Simulation summary

rhombohedral InAu2Sb (R-3m, #166), uniaxial [1-100] strain of +1.6% / r2SCAN / cell volume per atom 22.9 Å³ per atom
rhombohedral ordered Mg0.25Hg0.25Cd0.5Te (R3m, #160) / HSE06 / cell volume per atom 34.9 Å³ per atom
CaCu2F6 (C2/m) / r2SCAN / cell volume per atom 13.5 Å³ per atom
trigonal Mo3SnS7Te (P3m1, #156) / HSE06+D3(BJ) / cell volume per atom 18.4 Å³ per atom
hexagonal yttrium oxide sulfide (Y2O2S) (P63/mmc, #194) / r2SCAN / cell volume per atom 16.5 Å³ per atom
monoclinic ordered Si0.5Sn0.5 (Cm, #8), at p = 3 GPa / PBEsol / cell volume per atom 25.4 Å³ per atom
monoclinic molybdenum pentafluoride (MoF5) (C2/m, #12) / r²SCAN+U+rVV10 / cell volume per atom 13.1 Å³ per atom
monoclinic Ba4Cd2Bi3As (Cm, #8) / MACE-MPA-0 (machine-learned potential) / cell volume per atom 39.3 Å³ per atom
orthorhombic tantalum(V) nitride / r2SCAN / cell volume per atom 12.8 Å³ per atom; vs lab value: volume 12.82 Å³/atom (diffraction)
monoclinic Cs2Ag3Br5 (C2/m, #12) / r²SCAN+rVV10 / cell volume per atom 31.6 Å³ per atom
monoclinic Si2CO2 (P21, #4) / r²SCAN+rVV10 / cell volume per atom 12.3 Å³ per atom
TiCu2 (Cmcm) / SevenNet-l3i5 (machine-learned potential) / cell volume per atom 13.3 Å³ per atom
Ca2AuGa7 (P-4m2) / r2SCAN / cell volume per atom 19.7 Å³ per atom
monoclinic Rb5Li6B11O22 (C2, #5) / r²SCAN+D4 / cell volume per atom 12.2 Å³ per atom; vs lab value: volume 12.34 Å³/atom (153 K, diffraction)
orthorhombic Ti3Se4 (Cmmm, #65), spin-unpolarized / r2SCAN / cell volume per atom 19.6 Å³ per atom
Ni3InSnS2 (P2/m) / r2SCAN / cell volume per atom 16.1 Å³ per atom
rhombohedral Ca10Ti3O16 (R-3m, #166), spin-unpolarized / r2SCAN / cell volume per atom 13.7 Å³ per atom
PbMo4Re2Se8 (P-1) / r²SCAN+rVV10 / cell volume per atom 21.0 Å³ per atom
CaAgCuCl4 (Pm) / r2SCAN / cell volume per atom 24.9 Å³ per atom
rhombohedral ordered Ga0.4Sc0.4Al0.2N (R3m, #160) / PET-OMat-S (machine-learned potential) / cell volume per atom 10.2 Å³ per atom
Sr2MgPt7P3 (I-4m2) / r2SCAN / cell volume per atom 17.5 Å³ per atom
C17H18BrO2P (P-1) / r²SCAN+rVV10 / cell volume per atom 9.7 Å³ per atom
rhombohedral BaSrPBr (R3m, #160) / PBEsol+D3(BJ) / cell volume per atom 31.6 Å³ per atom
monoclinic C6H6S6 (P21/c, #14) / r²SCAN+rVV10 / cell volume per atom 13.2 Å³ per atom; vs lab value: volume 13.81 Å³/atom (293 K, diffraction)
monoclinic Ru4PtRh3Co6 (Pm, #6) / SevenNet-l3i5 (machine-learned potential) / cell volume per atom 13.0 Å³ per atom
monoclinic Li8Ca5MgSi4N12 (C2/m, #12) / r2SCAN / cell volume per atom 10.9 Å³ per atom
HfPtPdCu (I-4m2) / optB88-vdW / cell volume per atom 15.7 Å³ per atom
monoclinic HgZnCdSe3 (Cc, #9), uniaxial [010] strain of -2% / r2SCAN / cell volume per atom 26.6 Å³ per atom
hexagonal Ti2NbB6 (P6/mmm, #191) / r2SCAN / cell volume per atom 8.8 Å³ per atom
tetragonal Ti2TaO6 (P-421m, #113) / r²SCAN+U / cell volume per atom 11.1 Å³ per atom
hexagonal GaBNAs (P-6m2, #187) / rev-vdW-DF2 / cell volume per atom 16.3 Å³ per atom
monoclinic SnSiC (Cm, #8) / r2SCAN / cell volume per atom 16.8 Å³ per atom